Simulation summary

crystal  space group  case  theory  remark  result  experiment
IrSiS  No. 14  -  HSE06 with spin–orbit coupling  -  intrinsic thermopower at 900 K with a scattering rate proportional to the density of states 759 μV/K  -
D019 MgCd3  No. 194  -  r²SCAN  -  Fermi-level DOS projected onto Cd 4d orbitals (per eV per Cd atom) 0.006  -
Ga4As3Sb  No. 25  neutral As vacancy (site 2 of 2), simulation box of 32 atoms  r²SCAN  -  cell spin magnetic moment 0.926 Bohr magnetons; maximum local spin moment 0.089 Bohr magnetons  -
w-BN  -  -  r²SCAN  without LO-TO splitting  highest optical phonon frequency at Γ 1146 1/cm  BN (hexagonal, AA' stacking, P63/mmc): highest zone-centre phonon = 1366 cm⁻¹ (Raman spectroscopy)
Lu2RuNi3  R-3m  -  r²SCAN  -  E_form -0.4 eV atom⁻¹  -
CoAl2  No. 225  (331) facet, non-spin-polarized  r²SCAN  -  workfunction 4.4 eV  -
Li3Fe2(PO4)3  R-3  -  r²SCAN+U  -  high-frequency edge of the phonon DOS 1274 1/cm; highest zone-center longitudinal optical phonon frequency 1268 1/cm; average phonon frequency 484 1/cm; θD (from mean phonon frequency) 928 K; largest gap in the vibrational density of states (VDOS) 276 1/cm; zero-point energy 90.0 meV atom⁻¹  -
CsNa4CuO2Se  No. 123  -  HSE  -  E_form -1.1 eV atom⁻¹  -